DFT results

## strontium scandate (SrSc2O4) (Cmcm), (100) slab, SrSc2O4 termination above SrSc2O4
DFT (r2SCAN) results
tensile surface stress averaged over directions: 0.4 N/m

## Ag4HgGe2S7 (Cc), Ag 3d5/2 level
hybrid DFT (HSE06) results
binding energy from the valence band top: 364.80 eV

## pilsenite (Bi4Te3) (R-3m)
r2SCAN+rVV10 results
volume: 35 Å³/atom
expt.: volume 34.22 Å³/atom (diffraction)

## face-centered cubic Ag(100)/rock-salt NdN(100) junction
r2SCAN+rVV10 results
shortest distance across: 2.41 Å
interface dipole: 1.53 eV

## Tl5AcSe4 (C2/m)
r2SCAN+rVV10 shifted to the HSE06 gap results
theoretical onset above band gap: 0.73 eV
onset of direct absorption at 10 per μm: 1.92 eV
direct absorption at 589 nm: 13 per μm
efficiency of an ideal solar cell 0.5 μm thick by direct absorption: 13.4 %

## CsZn2InCl6 (C2/c)
r2SCAN+rVV10 results
energy above hull: 36 meV/atom
cohesive energy: 2.99 eV/atom
density: 3.44 g/cm³

## CsAgS3 (C2/c), (001)-plane biaxial strain: +2%, cell clamped out of plane
DFT-LDA results
theoretical smallest direct gap: 1.676 eV

## Zr6N (P-31m)
DFT (r2SCAN) results
net magnetic moment: 0.0 μB/atom

## La3InTe2 (Immm)
r2SCAN+rVV10 results
permittivity at 633 nm (ε1): 0.71
permittivity at 633 nm (ε2): 8.9

## Ca3Ga2P4 (C2/c), 600 K
DFT (r2SCAN) results
frequency below which heat is carried (50%): 48 cm-1
frequency below which heat is carried (90%): 173 cm-1

## V2Fe3Ge (P6_3/mmc)
r2SCAN + spin-orbit coupling results
orbital moments (spins along c, V): -0.031 μB
orbital moments (spins along a, V): -0.031 μB

## Ba3Nb6Si4O26 (P-62m)
r2SCAN + spin-orbit coupling results
valence spin splitting: 1 meV
conduction spin splitting: 0.00 meV

## Fe2Al9 (P2_1/c)
DFT (r2SCAN) results
thermal expansion at 300 K (a): 23.0 ppm/K
thermal expansion at 300 K (b): 5.2 ppm/K
thermal expansion at 300 K (c): 18.0 ppm/K

## NiRh2Ir3 (C2/c)
DFT (r2SCAN) results
theoretical band gap with spin-orbit coupling: 0.00 eV

## Cu4In2Sn (Cmcm)
DFT (r2SCAN) results
volume: 17 Å³/atom

## CaNdInBr6 (P-31c)
r2SCAN+rVV10 results
remark: 4f levels left out
energy above hull: 54 meV/atom
density: 3.95 g/cm³